Reported measurements

Researchers measured VH6SO8 (P21/c, Z = 4, diffraction) and found that its cell volume V is 633.5 Å³.

Researchers measured ZrInPd2 (Fm-3m, Z = 4, polycrystal, 295 K, powder X-ray diffraction) and found that its cell volume V is 283.5 Å³.

When H13C6NCl2 (P212121, Z = 4, 200 K, diffraction) is measured, the cell volume V is 872.6 Å³.

Researchers measured Lu (hcp, P63/mmc, 2 atoms per cell) and found that its cell volume V is 58.35 Å³.

When IrMo3 (A15, Pm-3n, 8 atoms per cell) is measured, the cell volume V is 123.1 Å³.

When Ba3BP3O12 (Ibca, Z = 8, diffraction) is measured, the cell volume V is 2234 Å³.

Researchers measured NaAg2 (Fd-3m, Z = 8, quoted from Feschotte and Spitz) and found that its cell volume V is 502.5 Å³.

When CeIn2Pd3 (Pnma, Z = 4, diffraction) is measured, the cell volume V is 468.8 Å³.

Researchers measured CaP4H2O12 (P21/c, Z = 2, diffraction) and found that its cell volume V is 486.2 Å³.

Researchers measured UIN (P4/nmm, Z = 2, diffraction) and found that its cell volume V is 146.6 Å³.

When TaN (ε, CoSn type (B35), P6/mmm, Z = 3, X-ray diffraction) is measured, the cell volume V is 67.71 Å³.

Researchers measured H12C5SN2 (C2/c, Z = 4, 100 K, diffraction) and found that its cell volume V is 715.1 Å³.

Researchers measured ZrSiTe (P4/nmm, 6 atoms per cell) and found that its cell volume V is 130.2 Å³.

Researchers measured Dy5Mg5Al12Fe4Si6 (P4/mmm, Z = 1, 296 K, diffraction) and found that its cell volume V is 552.4 Å³.

When C6H4O5N2 (P212121, 68 atoms per cell, diffraction) is measured, the cell volume V is 733.4 Å³.

Researchers measured WSi2 (C11b, I4/mmm, Z = 2, as cast, x-ray powder diffraction) and found that its cell volume V is 80.91 Å³.

When C5H6O4 (P212121, Z = 4, 100 K, diffraction) is measured, the cell volume V is 533.5 Å³.

When Na3Ca3AlAs4 (P63mc, Z = 2, diffraction) is measured, the cell volume V is 551.6 Å³.

Researchers measured Cu2Sb (P4/nmm, Z = 2, diffraction) and found that its cell volume V is 97.7 Å³.

Researchers measured YBrO (P4/nmm, Z = 2) and found that its cell volume V is 122 Å³.

Researchers measured C3H6O3N4 (Pna21, Z = 4, 293 K, diffraction) and found that its cell volume V is 646.3 Å³.

Researchers measured NbSnNi2 (Fm-3m, 16 atoms per cell, experimental value quoted from Boff 1996) and found that its cell volume V is 233.7 Å³.

When TmMg (Pm-3m, Z = 1, diffraction) is measured, the cell volume V is 50.94 Å³.

Researchers measured FePO4 (low-quartz, P3121, Z = 3) and found that its cell volume V is 249 Å³.